Zn₂Au₈Pd [C2/m]; r2SCAN meta-GGA; cell volume per atom 16.6 Å³ per atom
InSbTe₃ [P2₁/m]; r2SCAN meta-GGA; cell volume per atom 34.8 Å³ per atom
ZnRu₂V [P4/mmm]; r2SCAN meta-GGA; cell volume per atom 13.3 Å³ per atom
PbAgCsF₆ [P312]; r2SCAN meta-GGA; cell volume per atom 22.5 Å³ per atom
Mn₂TiK₃P₃S [Cm]; r²SCAN+rVV10; cell volume per atom 24.5 Å³ per atom
FeBiBa₂S₅ [Pnma]; r²SCAN+rVV10; cell volume per atom 26.4 Å³ per atom; vs experiment: volume = 26.52 Å³/atom (293 K, diffraction)
BeB₂S₄ [Pc]; r2SCAN meta-GGA; cell volume per atom 14.3 Å³ per atom
WNbSe₂Te₂ [P3m1]; rVV10; cell volume per atom 24.7 Å³ per atom
UAl3 [Pm-3m]; DFT (PBEsol) (remark: not the ground state); cell volume per atom 18.8 Å³ per atom; vs experiment: volume = 19.23 Å³/atom (diffraction)
Au₂EuCe [P2₁/m]; r2SCAN meta-GGA; cell volume per atom 26.9 Å³ per atom
Ti3Pd4Al2 [C2/m]; r2SCAN meta-GGA; cell volume per atom 15.2 Å³ per atom
IrBi₂Te₅ [P3̄]; r²SCAN+rVV10; cell volume per atom 33.3 Å³ per atom
Bi₂VLu [P3̄m1]; r²SCAN+rVV10; cell volume per atom 26.4 Å³ per atom
Ga₂PtCoTe₆ [P2₁/m]; r2SCAN meta-GGA; cell volume per atom 28.4 Å³ per atom
AlFe₆Ge₂ [P6̄2m]; DFT (PBEsol); cell volume per atom 11.8 Å³ per atom
Ni₄PtRh₅ [P3m1]; DFT (PBEsol); cell volume per atom 12.7 Å³ per atom
CoCeSiH [P4/nmm]; r2SCAN meta-GGA; cell volume per atom 14.6 Å³ per atom
ordered YTe₀.₇₅Se₀.₂₅ [Cmmm]; r²SCAN+rVV10; cell volume per atom 27.7 Å³ per atom
AlAgV₂ [P4/nmm]; r2SCAN meta-GGA; cell volume per atom 15.1 Å³ per atom
AlMo₂Sc [F4̄3m]; r2SCAN meta-GGA; cell volume per atom 16.5 Å³ per atom
CrMnAs [P4/nmm]; r2SCAN meta-GGA; cell volume per atom 16.1 Å³ per atom
Sn₄ZnRb₃ [Pmmn]; r2SCAN meta-GGA; cell volume per atom 38.8 Å³ per atom
Zr₂HfLi₃Se₆ [P3̄1m]; SCAN+rVV10; cell volume per atom 19.7 Å³ per atom
Cs2RbInO3 [C2/m]; r²SCAN+rVV10; cell volume per atom 23.5 Å³ per atom